Simulation summary

[GGA-PBEsol] NaCl-type cadmium sulfide: bulk modulus = 84 GPa [observed: CdS (P63mc): bulk modulus = 62 GPa]
[GGA-PBE] Th2CN (R-3m): formation energy = -0.9 eV per atom
[HSE] Li4CaSeS2 (R-3m): volume = 18 Å³ per atom
[r²SCAN] MoSe2, doped with 10^20.7 cm⁻³ Nb, grown at 1100 °C with anion share 0.65: log10 of the holes per cm³ = 20.70, acceptor level = 0.0840 eV, log10 of the solubility per cm³ = 21.01, supersaturation = -0.214 eV